IrV₃N (space group Pm3̄m), in the unit cell of Fe₃IrN | PBEsol+DMFT | largest persistent d-electron local moment in the paramagnet 0.184 μB | largest instantaneous d-shell magnetic moment 1.804 μB | QP mass enhancement 1.267
RhW₅Ta₆ (space group Immm) | r2SCAN+rVV10 | total magnetic moment per atom 0.00 μB/atom
PtPdY₂ (space group Pmn2₁) | r2SCAN | ε1 at 633 nm -0.29 | dielectric loss factor ε″ at 633 nm wavelength 14
InTlS₂ (space group C2/c) | r2SCAN+rVV10 | hydrogenic acceptor binding energy 12.2 meV | hydrogenic acceptor radius 21.2 Å | hydrogenic donor ionization energy ED 6.4 meV | aB* of a hydrogen-like donor 40.6 Å | total (electronic + ionic) dielectric constant ε0 for screening of a point charge 27.2
Br₃F (space group Cmc2₁) | HSE06+D3 | calculated band gap 3.02 eV
MnHgCu₂Se₄ (space group I4̄2m) | HSE06 | calculated band gap 0.00 eV
In₄YCa (space group Pmmm) | r2SCAN | Drude plasma frequency 4.65 eV | root-mean-square Fermi velocity 6.95 ×10⁵ m/s | ρλ 16.6 ×10⁻¹⁶ Ω m² | smallest intraband plasma frequency 4.20 eV | ωp,max 5.26 eV | figure of merit ρλ along the optimal transport axis 13.5 ×10⁻¹⁶ Ω m²
RhTi₃P₂ (space group P4̄m2) | r2SCAN | NN Ti–P separation 2.48 Å | NN Ti–Rh separation 2.55 Å
behierite (TaBO₄) | r2SCAN | bulk modulus K 300 GPa
SnI₄O₁₂ (space group P1̄), Oᵢ, equilibrated with the crystal's decomposition phases | r2SCAN+rVV10 with HSE06 band edges | formation energy for EF in the middle of the band gap 1.72 eV
NaKCsSb (space group P3̄m1) | r2SCAN | bulk modulus K 14 GPa
ZrMnCoP2 (space group I-4m2) | r2SCAN | Zr 4d contribution to N(EF) in states per eV per Zr atom 0.68 | Mn 3d contribution to N(EF) in states per eV per Mn atom 0.95 | Co 3d contribution to N(EF) in states per eV per Co atom 0.41 | P 3p contribution to N(EF) in states per eV per P atom 0.072
(0 1 0) RuHfSi surface (space group Pnma), d_slab = 4.0 Å | vdW-DF-cx (remark: doubtful: it includes the strain energy of another functional's geometry) | surface energy σ 2.75 J/m^2
C₆H₄N₂O₆ (space group P2₁/c) | r2SCAN+rVV10 | hole eff. mass (a direction) 2.1 mₑ | hole effective mass along [010] 2.1 mₑ | effective mass of holes in the c direction 40 mₑ
RhSi2O(PO4)3 (space group P321) | r2SCAN (remark: signs depend on the cell's orientation) | piezoelectric coefficient d11 0.3 pC/N | piezoelectric coefficient d14 0.5 pC/N
Hf₂Na₅F₁₃ (space group C2/m) | r2SCAN | atomic volume 13.1 Å³/atom [experiment: volume 13.40 Å³/atom (293 K, diffraction)]
Cu2GeS3 (space group Imm2) | r2SCAN | Δa/a (%) per 1% ΔV/V 0.37 | relative change in lattice constant b (%) for a volume expansion of 1% 0.31 | % change in c per 1% change in cell volume 0.31
ZnP₂(001) covered by ZnGa₂Se₄(100) | r2SCAN+rVV10 with HSE06 band edges | band offset VBM(ZnGa₂Se₄) − VBM(ZnP₂) -0.80 eV | band offset CBM(ZnGa₂Se₄) − CBM(ZnP₂) -0.50 eV
amorphous Sb₃₉Te₁₄Se₂₈S₁₉ | r2SCAN+rVV10 (remark: a learned potential made the glass; its conductivities tend to be high) | Cahill-Pohl minimum thermal conductivity at 300 K 0.27 W/(m K) | Cahill–Pohl κ_min(T → ∞) 0.28 W/(m K) | longitudinal speed of sound 2.36 km/s | transverse sound velocity 1.26 km/s
R-3m As(0001) on P63/mmc WS2(0001), fit 2 | r2SCAN+rVV10 | minimum interfacial distance 3.36 Å | potential step due to the interface dipole 0.112 eV
La6PtSn2 (space group P-62m) | r2SCAN | atomic volume 32.3 Å³/atom
BaZnO₂(101̄0) grown on NaLuS₂(0001) | r2SCAN+rVV10 | W_sep 1.18 J/m^2 | minimum interfacial distance 2.23 Å | potential step due to the interface dipole 2.20 eV
CuRb₂Cl₂F₂ (space group I4/mmm) | r2SCAN+U | energy above the convex hull 54 meV/atom | mass density 3.78 g/cm^3
Ni₂YSi₂ (space group I4/mmm), under biaxial strain of -1% in the (110) plane | HSE06 | calculated band gap 0.00 eV
CoPO₄ (space group Pna2₁) | r2SCAN+U | C11 33.0 GPa | C12 12.2 GPa | C13 9.4 GPa | C22 27.2 GPa | C23 7.8 GPa | C33 22.2 GPa
SnCu₆Pd (space group P6̄m2) | r2SCAN | perceptual lightness L* 87 | CIE a* 0.00 | CIELAB b* 8 | metric chroma C*ab 9
Pd₅Ni₄ (space group I4/mmm) | r2SCAN | mass density 10.74 g/cm^3 | energy above the lowest-energy combination of other phases 50 meV/atom | E_coh per atom 4.31 eV per atom | D(EF) 1.21 per eV per atom
CuNb₅ (space group Cmmm) | r2SCAN | ⟨q_Bader⟩(Nb) 0.17 e | ⟨q_Bader⟩(Cu) -0.87 e
lomonosovite (Na₅Ti₂Si₂O₁₃P) | r2SCAN | hole effective mass at 13° from [110] 4.5 mₑ | hole effective mass at 2° from [11̄0] 29 mₑ
MoCrNi (space group Imma) | r2SCAN | formation energy 0.17 eV per atom
Sn₃MgSc₂ (space group C2/c) | r2SCAN | ⟨q_Bader⟩(Sc) 1.39 e | ⟨q_Bader⟩(Mg) 1.47 e | ⟨q_Bader⟩(Sn) -1.42 e
Bi₂AuLa (space group I4/mmm) | r2SCAN+rVV10 | ρ × λ (worst axis) 51.7 ×10⁻¹⁶ Ω m²